First-principles data

| compound | symmetry | case | expt. | theory | remark | result |
|---|---|---|---|---|---|---|
| fcc Ir | Fm-3m | - | - | r2SCAN+rVV10 | - | DOS within ~0.4 eV of E_F 0.896 states/eV per atom |
| CoPt2NiAl4 | Amm2 | at a (001) biaxial strain of +1.5%, indices referred to the ordered structure's axes | - | r²SCAN | doubtful: a missing or small moment may come from starting with too little spin, or none | DOS within ~0.4 eV of E_F 0.465 states/eV per atom |
| SrAl4 | I4/mmm | - | - | TPSS | - | DOS within ~0.4 eV of E_F 0.292 states/eV per atom |
| alpha-hafnium metal | - | - | - | r²SCAN | - | DOS within ~0.4 eV of E_F 0.742 states/eV per atom |
| TaW2 | Fmmm | neutral H in an interstitial position (H_i), supercell of 36 atoms | - | GGA-PBEsol | - | DOS within ~0.4 eV of E_F 0.444 states/eV per atom |
| HfTaTe4 | P2/m | Bi substituting for Te (next to 2 Hf and 1 Ta), 1 in 16 | - | r2SCAN+D3(BJ) | doubtful: the cells may differ in a second way, such as a distortion that only some of them made, so their differences needn't come from the stated change | DOS within ~0.4 eV of E_F 0.411 states/eV per atom |
| BaNi2As2 | C2/m | - | - | revPBE | - | DOS within ~0.4 eV of E_F 0.689 states/eV per atom |
| ZrTa3C4 | Pm-3m | - | - | GGA-PBE | - | DOS within ~0.4 eV of E_F 0.305 states/eV per atom; energy of mixing ΔE_mix (reference states: ZrC and TaC, both in space group Fm-3m) -9.321 meV/atom |
| MgAgSb | F-43m | - | MgAgSb (I-4c2): Young's modulus 55 GPa (polycrystal, nanostructure, indentation) | GGA-PBEsol | - | DOS within ~0.4 eV of E_F 0.161 states/eV per atom; Voigt–Reuss–Hill shear modulus 19.59 GPa; modulus of elasticity (Hill average) 53.59 GPa; elastic stiffness coefficient c11 79.40 GPa; elastic stiffness coefficient c12 61.48 GPa; elastic stiffness coefficient c44 32.83 GPa |
| MAX-phase Ti2CGe | - | substitutional Al on the Ge site (Al_Ge), 12.5% Al substitution | - | GGA-PBEsol | - | DOS within ~0.4 eV of E_F 0.391 states/eV per atom |
| Ti8CN3 | C222 | +2.4% biaxial strain in the (001) plane | - | MS2 | - | DOS within ~0.4 eV of E_F 0.503 states/eV per atom |
| HfTiC2 | R-3m | Ag substituting for Ti, 1 in 7 | - | GGA-PBE | - | DOS within ~0.4 eV of E_F 0.219 states/eV per atom |
| Co2NiSi6 | P-3m1 | substitutional As on the Si site (As_Si) (next to 1 Co and 3 Ni), 16.7% As substitution | - | GGA-PBEsol | - | DOS within ~0.4 eV of E_F 0.280 states/eV per atom |
| Ge3C | P-4m2 | - | - | GFN1-xTB (tight binding) | - | DOS within ~0.4 eV of E_F 0.049 states/eV per atom |
| ZrNi2Si2 | Fmmm | - | - | LDA | - | DOS within ~0.4 eV of E_F 0.588 states/eV per atom |
| L12 AlCu3 | Pm-3m | - | AlCu3 (bcc, Im-3m): Young's modulus 81.4 GPa (polycrystal, 873 K) | GGA-PBEsol | - | DOS within ~0.4 eV of E_F 0.298 states/eV per atom; Voigt–Reuss–Hill shear modulus 52.81 GPa; modulus of elasticity (Hill average) 141.8 GPa; highest zone-center phonon frequency of the computed cell 302.5 cm-1; ΔE_mix vs. Fm-3m Cu and Fm-3m Al -190.0 meV/atom; Poisson's ratio (Hill) 0.342 |